Simulation summary

Formula	Space group	Case	expt.	Method	Remark	Magnetization M [μB/atom]
NdNi2Ge2	I4/mmm	-	-	DFT-r2SCAN	4f moments left out	0.00
Ra4In7AlTe16	Pm	-	-	r2SCAN+rVV10	-	0.00
Cr3FeRh6	P21/m	-	-	DFT-r2SCAN	-	0.00
Zr2SbN	P63/mmc	-	-	DFT-r2SCAN	-	0.00
Ag3AlP2	Ibam	-	-	r2SCAN+rVV10	-	0.00
Rb2MoI2Cl4	I4/mmm	-	-	r2SCAN+U+rVV10	-	0.00
μ-Nb6Co7	R-3m	uniaxial strain ε = +1% along [0001]	-	DFT-r2SCAN	-	0.67
Ni3Pd	I4/mmm	-	Ni0.75Pd0.25 (alloy, Fm-3m): saturation moment per atom = 0.59 μB	DFT-r2SCAN	-	0.67